[DFT-r2SCAN] Hf2InC (R3m) (remark: without LO-TO splitting): top optical phonon = 600 cm⁻¹
[PBEsol+D3(BJ)] MgCd4Zn3Te8 (P3m1) (remark: doubtful: it includes the strain energy of another functional's geometry): energy of formation = -0.31 eV per atom
[DFT-HSE06] Rb8Ge4Sb4O3S13I4 (P1): calculated least direct gap = 1.06 eV
[DFT-r2SCAN] Heusler Pd2MnSb: volume = 16.7 Å³ per atom [lab value: volume = 16.48 Å³/atom (diffraction)]
[DFT-r2SCAN] Be3B (Pnma): volume = 7.6 Å³ per atom
[DFT-r2SCAN] YMn2Ge2 (112) (I4/mmm, tetragonal): surface energy = 1.25 J/m²
[DFT-PBEsol] MgCu2SiS2Se2 (Fmm2): calculated band gap = 1.21 eV
[r2SCAN+U] ScWO5 (C2/c, monoclinic) (remark: the magnetic order is undecided): net moment = 0.14 μB per atom
[DFT-r2SCAN] YPt2Ge2 (P4/nmm, tetragonal): elastic constant (C11) = 181 GPa, elastic constant (C12) = 101 GPa, elastic constant (C13) = 139 GPa, elastic constant (C33) = 185 GPa, elastic constant (C44) = 36.1 GPa, elastic constant (C66) = 5.1 GPa
[DFT-HSE06] CePtSi (I4_1md, tetragonal): density of states within about 0.4 eV of the Fermi level = 0.916 states/eV per atom
[DFT-PBEsol] CdIrF6 (R-3, rhombohedral), in the HgIrF6 lattice: elastic constant C13 = 21.15 GPa, elastic constant C33 = 56.30 GPa, elastic constant C44 = 24.09 GPa, largest spin moment on one atom = 0.555 μB, Poisson's ratio (Hill average) = 0.242, longitudinal speed of sound in a polycrystal = 2.562 km/s
[r2SCAN + spin-orbit coupling] Ag2CdO4 (I41/amd), electrons (remark: The undoped crystal's own electrons and holes change the coefficient by 10 μV/K or more up to 10¹⁸ per cm³ at 600 K and up to 10¹⁹ at 900 K, and the second set's often at heavier doping and lower temperature too. Those values hang on the gap, and on giving electrons and holes the same relaxation time. r2SCAN usually makes a gap too narrow. HSE06 gives these bands a gap of 1.99 eV): Seebeck coefficient at 300 K (doping 1e+18 per cm³) = -656 μV/K, Seebeck coefficient at 300 K (doping 1e+19 per cm³) = -457 μV/K, Seebeck coefficient at 300 K (doping 1e+20 per cm³) = -261 μV/K, Seebeck coefficient at 300 K (doping 1e+21 per cm³) = -78 μV/K